Calculated properties

PBEsol predicts that Cu3 V1 in Pm-3m has a DOS within ~0.2 eV of EF of 0.666 states/eV per atom, an average vF of 3.540 10⁵ m/s, a spin polarization near the Fermi level of -13.52 % and a maximum site-projected spin moment of 2.084 Bohr magnetons.
r2SCAN+rVV10 gives C22H12Br2N2O2 in Pc a distance to the convex hull of 396 meV atom⁻¹, an E_coh per atom of 5.34 eV atom⁻¹ and a crystallographic density Dx of 1.88 g/cm^3.
r2SCAN+rVV10 gives Ca1 In2 Sn1 Te4 in P2/m (at 300 K) (remark: metallic, and in good metals electrons carry most of the heat; the lattice part leaves out scattering by electrons, so may be too high) a phononic part of the thermal conductivity for heat flow along the crystallographic a axis of 1.4 W/(m K), a κ_lat (b axis) of 1.4 W/(m K) and a lattice thermal conductivity along the c axis of 1.4 W/(m K).
r2SCAN predicts that a VNi2/InGaP2 (001) stack has an interface energy of 0.39 J m⁻².
DD-RSH-CAM+SOC gives Bi1 S2 in P2_1 a calculated Eg of 0.99 eV. When Bi1 S2 (monoclinic high-pressure phase, C2/m) is measured, the band gap is 1.1 eV (powder, UV-Vis-NIR spectroscopy).
r2SCAN gives K2Mg(H2P2O7)2·2H2O in P-1 a bulk/shear modulus ratio of 1.79, a longitudinal acoustic velocity of 4.33 km s⁻¹, a shear wave velocity of 2.45 km s⁻¹, an average acoustic velocity of 2.73 km s⁻¹, a θD of 359 K and a κL,min of 1.0 W/(m K).
r2SCAN+U predicts that Fe1 Ge2 Mg1 O6 in P2_1/c has an E(VB) − E(VB−1) in the spin channel of the valence-band maximum of 0.00 eV.
r2SCAN+rVV10 shifted to the HSE06 gap predicts that Sn3I4Br2 in P-3m1 has a refractive index perpendicular to the c axis at 589 nm of 2.78 and a refractive index at 589 nm for light polarized along c of 2.70.
r2SCAN gives TiVO3 in R3c a shear modulus of 87 GPa and a Young's modulus of 231 GPa.
perturbation theory (r2SCAN) gives As4 Cd1 Ga4 S1 in R3m an optical dielectric constant (AMSET input) of 10.2.
r2SCAN+D3(BJ) predicts that C6H2Cl2O4 in P2_1/c (at 1.5 GPa) has a lowest optical phonon frequency at Γ (imaginary shown as negative) of 76.27 cm^-1.
r2SCAN gives LaPd4Au2 in I4/mmm an average energy of a set of vacancies of 0.84 eV.